Computed values

1. orthorhombic MgCoCu (Imma, orthorhombic): r2SCAN meta-GGA modulus of rigidity 45 GPa
2. I41/amd Mo2N(001) on Ia-3 Sc2O3(100): r²SCAN+rVV10 (remark: this method failed a lab check: work of separation) W_sep 1.63 J m⁻²
3. tetragonal CaAl2Te4 (P4/nbm, tetragonal), fluorine substitutional on tellurium, at the defect's most favorable μ limit: r²SCAN+rVV10 with HSE06 band edges defect formation energy ΔHD,q (q = +1, EF = EV) 0.53 eV, defect formation energy ΔHD,q (q = 0, EF = EV) 2.17 eV, defect formation energy ΔHD,q (q = -1, EF = EV) 3.95 eV
4. orthorhombic CuOsF7 (Imma, orthorhombic): r2SCAN meta-GGA net magnetic moment μ 0.00 μB per atom
5. Pb2CdSSe2 (Imm2), (010) surface, 8.9 Å film: PET-OMat-S (machine-learned potential) surface energy σ 0.19 J m⁻²
6. Si (C2/m): HSE06 hybrid DFT calculated bandgap 1.16 eV [experiment: Si (Fd-3m): band gap = 1.1 eV (bulk)]
7. rhombohedral CaB2S4 (R-3, rhombohedral): r2SCAN meta-GGA modulus of rigidity 11.0 GPa, modulus of elasticity in tension 29.6 GPa, ν 0.34, ρ 2.15 g/cm3, incompressibility K 27.0 GPa, Ranganathan–Ostoja-Starzewski anisotropy index 8.4
8. In4As3N (Pm-3m): SevenNet-0 (machine-learned potential) ω_max(Γ) of the simulation cell 151.7 cm⁻¹
9. tetragonal Rh2GaSn (P4/mmm, tetragonal): r2SCAN meta-GGA optical reflectivity R at 450 nm 49 %, optical reflectivity R at 550 nm 51 %, optical reflectivity R at 633 nm 51 %, optical reflectivity R at 650 nm 51 %
10. trigonal Se (P3121): r²SCAN+D3(BJ) (remark: doubtful: it relaxed to a cell whose proportions differ from the given one's by over 8%) volume per atom 27.1 Å³ per atom [experiment: volume = 27.26 Å³/atom (diffraction)]
11. monoclinic CaIn3Bi4 (C2/m, monoclinic): r²SCAN+rVV10 bulk modulus B0 46 GPa
12. LaRuIr2Ga4 (R-3m): r2SCAN meta-GGA unscreened plasma frequency 3.78 eV, rms band velocity at the Fermi level 5.11 ×10⁵ m/s, ρ0λ product 18.3 ×10⁻¹⁶ Ω m², lowest free-carrier plasma energy 2.37 eV, maximum Drude plasma frequency 4.32 eV, electrical resistivity times electron mean free path (ρ·λ) for transport along the best axis 14.3 ×10⁻¹⁶ Ω m²
13. cubic YIn7 (Fm-3m, cubic), magnesium substitutional on indium (next to 12 In), 1 in every 28 substituted: DFT (PBEsol) density of electronic states g(E) within roughly 0.4 eV on either side of the Fermi level 0.473 states/eV per atom
14. trigonal CsCaCrCl6 (P312, trigonal): r²SCAN+U+rVV10 E_form -2.04 eV atom⁻¹
15. Ti5Al2C3 MAX phase: r2SCAN meta-GGA intrinsic resistivity at 300 K 16.0 μΩ cm
16. monoclinic Ga2O3, nitrogen-sulfur pair (N_O–S_O): HSE06 hybrid DFT metastable transition level ε(+1/0) measured from the VBM 3.41 eV, metastable transition level ε(+1/0) measured down from the CBM 0.77 eV, metastable transition level ε(0/−1) measured from the VBM 2.47 eV, metastable transition level ε(0/−1) measured down from the CBM 1.71 eV
17. TeO3(11-20) covered by ZrSi2(001): r²SCAN+rVV10 (remark: this method failed a lab check: work of separation) W_sep 4.72 J m⁻²
18. monoclinic Cu2HfSe3 (C2/m, monoclinic), gadolinium substitutional on copper, atomic position 4i: 0.29, 0, 0.56: HSE06 hybrid DFT (remark: 4f levels left out) transition level ε(+2/+1) measured from the VBM 1.04 eV, transition level ε(+2/+1) measured down from the CBM 0.23 eV, transition level ε(+1/0) measured from the VBM 1.21 eV, transition level ε(+1/0) measured down from the CBM 0.06 eV
19. amorphous Si53Mg47 oxynitride with 43% N: r²SCAN+rVV10 (remark: a learned potential made the glass; this method failed its lab check; its conductivities tend to be low) 600 K thermal conductivity by the Allen-Feldman (AF) method 1.43 W/m·K
20. Rb4RhSbBr12 (P4/mmm): r²SCAN+rVV10 calculated band gap in the presence of spin-orbit coupling 0.00 eV
21. Na2MgAlF7 weberite: r2SCAN meta-GGA elastic stiffness C44 52.4 GPa, elastic stiffness C55 36.6 GPa, elastic stiffness C66 50.7 GPa
22. Nb2BeGe (P21/m): r2SCAN meta-GGA volume per atom 14.7 Å³ per atom
23. monoclinic La3Pt2Al4 (C2/m, monoclinic): r2SCAN meta-GGA width of the hyperbolic frequency range 0.00 eV, absorptive part ε2 of the interband dielectric function averaged from 800 to 2500 nm 40
24. half-Heusler ZrCoBi, -1% uniaxial deformation along [110]: DFT-LDA ΔE vs. the undeformed cell 1.003 meV per atom, longitudinal stress in uniaxial tension (+) or compression (−) -1.705 GPa
25. gamma-MoC (P-6m2), at 300 K: r2SCAN meta-GGA (remark: metallic, and in good metals electrons carry most of the heat; the lattice part leaves out scattering by electrons, so may be too high) electronic thermal conductivity LσT at room temperature (Wiedemann–Franz) 87 W/m·K, phononic part of the thermal conductivity for heat flow along the crystallographic a axis 170 W/m·K, b-axis lattice thermal conductivity 170 W/m·K, lattice thermal conductivity κl in the c direction 200 W/m·K
26. monoclinic La2Al2Se (C2/m, monoclinic): TASK density of electronic states g(E) within roughly 0.4 eV on either side of the Fermi level 0.348 states/eV per atom
27. cubic CaPb3 (Pm-3m, cubic): r2SCAN meta-GGA E_form -0.41 eV atom⁻¹
28. rhombohedral Cs2LiErBr6 (R-3m, rhombohedral): r²SCAN+rVV10 me* (DOS) 1.8 m_e, 300 K effective density of conduction-band states NC 6.1e+19 per cm³, splitting between the lowest and second-lowest conduction bands 0.05 eV, mh 2.7 m_e, density of states effective mass of holes 2.3 m_e, VB effective density of states at room temperature 8.5e+19 per cm³
29. tetragonal ordered Hf0.5Ti0.5O2 (I4_1/a, tetragonal), niobium substitutional on hafnium: HSE06 hybrid DFT (remark: further charges may be stable) transition level ε(+1/0) measured from the VBM 3.34 eV, transition level ε(+1/0) measured down from the CBM 1.62 eV
30. orthorhombic TaNb6Au (Amm2, orthorhombic): r2SCAN meta-GGA volume per atom 17.9 Å³ per atom
31. rhombohedral MgRuIr2Ga4 (R-3m, rhombohedral): r2SCAN meta-GGA bulk modulus B0 178 GPa
32. Y3TaO7 (Cmcm), (001) surface, ending in Y2O3 over 2 O, from the bulk band edges: HSE06 hybrid DFT surface electron affinity χ 0.18 eV